DFT results

TmAlSi in Cmcm by r²SCAN → heat of formation -0.66 eV atom⁻¹
ScTiSb in I4/mmm by r²SCAN → heat of formation -0.80 eV atom⁻¹
Sr3Mg2Ag4 in C2/m by r²SCAN → heat of formation -0.23 eV atom⁻¹
rutile MgF2 by PET-OMATPES (a learned potential that was trained on r²SCAN), at its own relaxed structure and not DFT's → heat of formation -3.84 eV atom⁻¹ [measured: formation enthalpy = -1113 kJ/mol, or -3.845 eV/atom (298 K)]
Tl3MnO4 in P63 by r²SCAN → heat of formation -1.23 eV atom⁻¹
TaPt2S3Se3 in Cm, sheet, 1 layer by HSE06+D3(BJ) (remark: doubtful: it includes the strain energy of another functional's geometry) → heat of formation -0.44 eV atom⁻¹
YHfPt4Si2 in P-6m2 by MS2 (remark: doubtful: it includes the strain energy of another functional's geometry) → heat of formation -0.99 eV atom⁻¹
FePt in Pmma by GGA-PBEsol → heat of formation -0.19 eV atom⁻¹ [measured: FePt (P4/mmm): formation enthalpy = -45.9 kJ/mol]
RbCeScSe5 in Cmcm by r²SCAN+rVV10 → heat of formation -1.68 eV atom⁻¹
Hf2ZrInC in P4/mmm by GGA-PBEsol → heat of formation -0.56 eV atom⁻¹
Zr4N2AsSb in P-6m2 by SevenNet-l3i5 (machine-learned potential) (remark: doubtful: it relaxed to a cell whose proportions differ from the given one's by over 8%) → heat of formation -1.27 eV atom⁻¹
CaZnOS in P63mc by r²SCAN+rVV10 → heat of formation -2.12 eV atom⁻¹